Simulation summary

| Crystal | Symmetry | System | Functional | Atomic volume [Å³/atom] | experiment |
|---|---|---|---|---|---|
| orthorhombic OsCuAl2 | Cmme, orthorhombic | - | r²SCAN | 13.3 | - |
| AlB2-type MgB2 | - | biaxial ε_∥ = -0.8%, (11-20) plane | GGA-PBE | 9.5 | unstrained MgB2 (P6/mmm): volume 9.68 Å³/atom (diffraction) |
| tetragonal SrAuSi3 | I4mm, tetragonal | - | r²SCAN | 19.4 | - |
| trigonal Sr2SF2 | P-3m1, trigonal | - | r²SCAN | 20.7 | - |
| hexagonal CdCN2 | P63/mmc, hexagonal | - | r²SCAN | 13.2 | CdCN2 (R-3m): volume 13.10 Å³/atom (diffraction) |
| tetragonal Y2Pt2In | P4/mbm, tetragonal | - | r²SCAN | 22.0 | - |
| hexagonal MoAl5 | P6322, hexagonal | - | GGA-PBEsol | 15.2 | volume 15.43 Å³/atom (diffraction) |
| trigonal Hf3O4S2 | P-3m1, trigonal | - | r2SCAN+rVV10 | 14.6 | - |
| TiMoN | P3m1 | - | r²SCAN | 12.1 | - |
| Zr2CdTe | Fm-3m | - | GGA-PBEsol | 21.3 | - |
| tetragonal Mn3Ni4Sn | I4/mmm, tetragonal | - | r²SCAN | 13.1 | - |
| tetragonal Li8Pb5 | I4/mmm, tetragonal | - | r²SCAN | 20.7 | - |
| trigonal CaZn2Sb2 | P-3m1, trigonal | biaxial ε_∥ = -2%, (0001) plane | SevenNet-l3i5 (machine-learned potential) | 25.7 | unstrained CaZn2Sb2 (P-3m1): volume 25.50 Å³/atom (diffraction) |
| hexagonal CaAgP | P-62m, hexagonal | - | r²SCAN | 19.9 | volume 19.93 Å³/atom (diffraction) |
| cubic LiPaF6 | Fm-3m, cubic | - | r²SCAN | 17.4 | - |
| rhombohedral B2AsSb | R3m, rhombohedral | - | GGA-PBEsol | 15.7 | - |
| rhombohedral Sc2HfAl2C3O2 | R3m, rhombohedral | - | r²SCAN | 11.8 | - |
| trigonal CsCd2ScTe4 | P3m1, trigonal | - | r²SCAN | 36.0 | - |
| orthorhombic KNbF6 | Cmcm, orthorhombic | - | GGA-PBE | 27.5 | KNbF6 (P-4c2): volume 16.85 Å³/atom (diffraction) |
| hexagonal Hf4SbTe3 | P-6m2, hexagonal | - | rev-vdW-DF2 | 23.4 | - |
| tetragonal TiTa2Ir5 | P4/mmm, tetragonal | - | GGA-PBE | 15.4 | - |
| monoclinic NaCu2S2 | C2/m, monoclinic | - | r2SCAN+rVV10 | 17.1 | - |
| cubic Zn4TeO3 | P-43m, cubic | - | GGA-PBEsol | 15.0 | - |
| rock-salt SrSe | - | - | DFT-LDA | 28.9 | volume 30.23 Å³/atom (diffraction) |
| cubic Nb7Rh | Pm-3, cubic | - | GGA-PBE | 17.9 | - |
| tetragonal NbSiC2 | P-4m2, tetragonal | - | SevenNet-0 (machine-learned potential) | 12.4 | - |
| tetragonal MgPdCd | P4/nmm, tetragonal | - | GGA-PBEsol | 19.0 | - |
| half-Heusler HfNiSn | - | - | GGA-PBEsol | 18.3 | volume 18.76 Å³/atom (diffraction) |
| wurtzite HgS | - | - | GGA-PBEsol | 25.5 | HgS (F-43m): volume 25.05 Å³/atom (diffraction) |
| NaP | P212121 | - | r²SCAN | 21.2 | volume 21.60 Å³/atom (diffraction) |
| orthorhombic CeRu2B2 | Fddd, orthorhombic | - | GGA-PBE | 14.7 | CeRu2B2 (F222): volume 14.73 Å³/atom (diffraction) |
| FeB2 | Pnma | - | r²SCAN | 7.1 | FeB2 (P6/mmm): volume 8.12 Å³/atom (diffraction) |